{"compound": "2H-WSe₂", "space_group": "P6₃/mmc", "system": "carbon at the selenium position, growth conditions giving the lowest defect formation energy", "method": "r2SCAN+rVV10 with HSE06 band edges", "remark": "further charges may be stable", "formation energy with Fermi level at valence band top (charge 0) [eV]": 2.45, "formation energy with Fermi level at valence band top (charge -1) [eV]": 3.24, "formation energy with Fermi level at valence band top (charge -2) [eV]": 5.20}
{"compound": "Ti₂NbAg₄Au₂In", "space_group": "P4/mmm", "method": "isotropic Eliashberg theory in r2SCAN", "superconducting temperature by isotropic Eliashberg theory [K]": 4.4}
{"compound": "ScTi₂Ir₂", "space_group": "I4/mmm", "method": "DFT-r2SCAN", "volume [Å³/atom]": 18.4}
{"compound": "C₃H₈MnN₂O₆", "space_group": "Pna2₁", "expt.": "volume 10.32 Å³/atom (290 K, diffraction)", "method": "r2SCAN+U+rVV10", "volume [Å³/atom]": 9.9}
{"compound": "PtS", "space_group": "P4₂/m", "system": "-0.75% (001) biaxial strain", "method": "DFT-HSE06", "lowest optical phonon at the zone centre (negative if imaginary) [cm⁻¹]": 86.00}
{"compound": "BaNiCuAs2", "space_group": "I-4m2", "system": "(001) surface, ending in half a plane of Ba over As", "method": "DFT-r2SCAN", "work function [eV]": 1.28}
{"compound": "La₂Mn₂CGe₂", "space_group": "C2/m", "system": "neutral missing germanium atom, simulation box of 28 atoms", "method": "r2SCAN-L", "density of states within about 0.4 eV of the Fermi level [states/eV per atom]": 0.811, "spin polarisation near the Fermi level [%]": -21.43, "net spin moment of the cell [μB]": 19.12, "largest spin moment on one atom [μB]": 3.024}
{"compound": "Ni3Au2Ga8", "space_group": "Cmmm", "method": "DFT-r2SCAN", "mean Bader charge (Ni) [e]": -0.45, "mean Bader charge (Au) [e]": -0.98, "mean Bader charge (Ga) [e]": 0.41}